Computed values

δ-Ni3Nb, +1.6% (010) biaxial strain by DFT-r2SCAN => atomic volume 12.3 Å³/atom [measured: unstrained Ni3Nb (Pmmn): volume 12.32 Å³/atom (diffraction)]
Pt2Mo (space group Immm), (015) surface plane by r2SCAN+rVV10 => E_vac − E_F 5.28 eV
monoclinic scandia by DFT-HSE06 => computed energy gap 5.23 eV [measured: Sc2O3 (Ia-3): optical gap 5.65 eV (polycrystal, Tauc analysis of the UV absorption edge)]
Pnma yttrium fluoride (010) covered by F-43m gallium antimonide (110) by r2SCAN+rVV10 => work of separation 0.323 J/m2, shortest nearest-neighbour distance across the interface 2.42 Å, dipole-induced potential shift at the interface 0.128 eV
Sc2WO6 (space group P321), interstitial H by r2SCAN, against HSE06's band edges => donor transition level below the conduction band minimum 0.70 eV, ionisation energy of the defect's deepest level with respect to the closer band edge 0.70 eV, formation energy of H_i⁺ at the VBM relative to H2 gas -2.78 eV
C4H6N2O (space group C2/c) by r2SCAN+rVV10 => electron effective mass for density of states calculations 5.5 m0, 300 K effective density of conduction-band states N_C 3.2e+20 cm^-3, energy separation to the next conduction band 0.00 eV, hole effective mass 2.7 m0, hole density-of-states effective mass 2.7 m0, N_V (300 K) 1.1e+20 cm^-3
Ta2Nb3C2N3 (space group P3m1) by DFT-r2SCAN => a 2.988 Å, lattice constant c 14.33 Å
mullite-type Ga4Bi2O9 by DFT-HSE06 => electronic contribution to the dielectric constant 4.08, optical refractive index 2.02, n_max − n_min 0.061, reflectance R (hν < E_g) 0.114, electronic polarisability 23.7 Å³ per formula unit [measured: refractive index 2.113 (at 580 nm, middle principal value, prism method)]
Cd4HgS4Se (space group Cm), (010) surface, 8.3 Å film by HISS => conduction band minimum below the vacuum level 4.08 eV
AgK2PS4 (space group P-1) by DFT-HSE06 => computed energy gap 3.42 eV
amorphous S-Ag-Ge-Si (20 at.% Ag, 19 at.% Ge and 11 at.% Si, balance S) by r2SCAN+rVV10 (remark: a learned potential made the glass) => harmonic lattice specific heat C_V at 100 K 0.259 J/(g K), harmonic lattice specific heat C_V at 150 K 0.327 J/(g K), harmonic lattice specific heat C_V at 200 K 0.368 J/(g K), harmonic lattice specific heat C_V at 250 K 0.394 J/(g K), harmonic lattice specific heat C_V at 300 K 0.410 J/(g K), harmonic lattice specific heat C_V at 400 K 0.429 J/(g K)
LiCuPt2 (space group Pmmm), with the lattice vectors of Pt2CuZn by DFT (LDA) => electronic density of states near the Fermi level (within about 0.2 eV) 0.798 states/eV per atom, average Fermi velocity 3.696 10⁵ m/s
sodium tetrathiostannate (space group P-421c), p-type conduction by r2SCAN with spin–orbit coupling => 600 K Seebeck coefficient when doped to 1e+18 carriers per cubic centimeter 710 μV K⁻¹, 600 K Seebeck coefficient when doped to 1e+19 carriers per cubic centimeter 512 μV K⁻¹, 600 K Seebeck coefficient when doped to 1e+20 carriers per cubic centimeter 317 μV K⁻¹, 600 K Seebeck coefficient when doped to 1e+21 carriers per cubic centimeter 144 μV K⁻¹
potassium sulphide (space group P63/mmc) by DFT-HSE06 => computed energy gap 3.24 eV
Pd2CuAg (space group R-3m) by DFT-r2SCAN (remark: metallic, and in good metals electrons carry most of the heat) => ratio of bulk modulus to shear modulus 2.93, longitudinal speed of sound 4.56 km/s, shear-wave speed c_s 2.21 km/s, average sound velocity 2.48 km/s, Debye temperature θ_D 302 K, minimum lattice thermal conductivity 0.83 W/mK
Ba2InBi5 (space group I4mm) by DFT-PBEsol => c33 39.89 GPa, c44 22.53 GPa, VRH Poisson's ratio 0.304, longitudinal wave velocity of the polycrystalline aggregate 2.526 km/s, S-wave velocity of the polycrystalline material 1.341 km/s, θ_D from the mean sound velocity 140.1 K
Pb2TeO5 (space group C2/c), holes by r2SCAN with spin–orbit coupling => 300 K Seebeck coefficient when doped to 1e+18 carriers per cubic centimeter 652 μV K⁻¹, 300 K Seebeck coefficient when doped to 1e+19 carriers per cubic centimeter 454 μV K⁻¹, 300 K Seebeck coefficient when doped to 1e+20 carriers per cubic centimeter 261 μV K⁻¹, 300 K Seebeck coefficient when doped to 1e+21 carriers per cubic centimeter 106 μV K⁻¹
WLi2F6 (space group P42/mnm) by r2SCAN+U => electron effective mass m* 22.00 m0
Ga4Cu2Mg3 (space group C2/m) by DFT-r2SCAN => Cu-3d N(E_F) per eV per Cu atom 0.079, Ga-4s N(E_F) per eV per Ga atom 0.047, Ga-4p N(E_F) per eV per Ga atom 0.44
Zn2AgLu (space group Fm-3m) by HISS+SOC => electronic density of states near the Fermi level (within about 0.2 eV) 0.299 states/eV per atom, average Fermi velocity 8.103 10⁵ m/s
SrPd3AgAu (space group P-6m2) by DFT-r2SCAN => atomic volume 19.6 Å³/atom
AlGaSr (space group P4/nmm) by DFT-r2SCAN => Ga NQCC (absolute value) 0.954 MHz, frequency of the uppermost Ga NQR line 0.477 MHz, V_zz(Al) -1.63 ×10²¹ V/m², aluminum electric field gradient (EFG) asymmetry parameter 0.00, Al NQCC (absolute value) 5.78 MHz, frequency of the uppermost Al NQR line 1.73 MHz
zinc-blende SiGe (space group F-43m), C–H complex (C_Si–H_i), ordered mixed crystal by DFT-HSE06 (remark: C_Si–H_i(+1) can rearrange into a lower defect; C_Si–H_i can rearrange into a lower defect; C_Si(0) can rearrange into a lower defect) => association energy for p-type limit, E_F = E_v (positive means attraction) 0.85 eV
Ga4In2As3Sb3 (space group P31m), Pb-on-In substitution (PbIn), 1 out of 6 by GAM (remark: doubtful: it includes the strain energy of another functional's geometry) => ΔE_sub 0.78 eV